Calculated properties

Calculations on MnFe3P4 (Pmm2) with PBEsol (remark: without LO-TO splitting) yield a maximum zone-center phonon frequency (no LO-TO splitting) of 406 cm-1.

With PBEsol, we obtain for Cd2Fe3Si (R-3m, no. 166) (+0.8% biaxial strain in the (0001) plane) (remark: without LO-TO splitting) a maximum zone-center phonon frequency (no LO-TO splitting) of 415 cm-1.

Calculations on HfRuIrAl (F-43m, no. 216) with r2SCAN (remark: without LO-TO splitting) yield a maximum zone-center phonon frequency (no LO-TO splitting) of 286 cm-1.

With MACE-MPA-0 (machine-learned potential), we obtain for Sn3P4 (P-43m, no. 215) (remark: without LO-TO splitting) a maximum zone-center phonon frequency (no LO-TO splitting) of 303 cm-1.

Calculations on SrNiCu2 (R3m, no. 160) with N12 (remark: without LO-TO splitting) yield a maximum zone-center phonon frequency (no LO-TO splitting) of 242 cm-1.

Calculations on PdAu3Sb6 (P3m1, no. 156) with MACE-MPA-0 (machine-learned potential) (remark: without LO-TO splitting) yield a maximum zone-center phonon frequency (no LO-TO splitting) of 128 cm-1.

Calculations on eta-AuSn4 (Ccce, no. 68) (+1.6% uniaxial strain along [001]) with r2SCAN (remark: without LO-TO splitting) yield a maximum zone-center phonon frequency (no LO-TO splitting) of 133 cm-1.

With r2SCAN+D3(BJ), we obtain for WRe2S5Te (P3m1, no. 156) (on the lattice of WTa2S5Te) (remark: without LO-TO splitting) a maximum zone-center phonon frequency (no LO-TO splitting) of 414 cm-1.

With r2SCAN, we obtain for BaLa3(BO3)4 (R32) (remark: has imaginary modes; without LO-TO splitting) a maximum zone-center phonon frequency (no LO-TO splitting) of 1238 cm-1.

Calculations on NiSnF6 (R-3, no. 148) (at 5 GPa) with MACE-MPA-0 (machine-learned potential) (remark: without LO-TO splitting) yield a maximum zone-center phonon frequency (no LO-TO splitting) of 611 cm-1.

Measurements on CO2 (alpha-CO2 (cubic), Pa-3) find a highest zone-centre phonon of 2344 cm⁻¹ (film, 65 K, infrared transmission spectroscopy). Calculations on carbon dioxide (P42/mnm, no. 136) (at 4 GPa) with rVV10 (remark: without LO-TO splitting) yield a maximum zone-center phonon frequency (no LO-TO splitting) of 2284 cm-1.

Calculations on RuNi3Rh3Al (R3m, no. 160) with SevenNet-0 (machine-learned potential) (remark: without LO-TO splitting) yield a maximum zone-center phonon frequency (no LO-TO splitting) of 270 cm-1.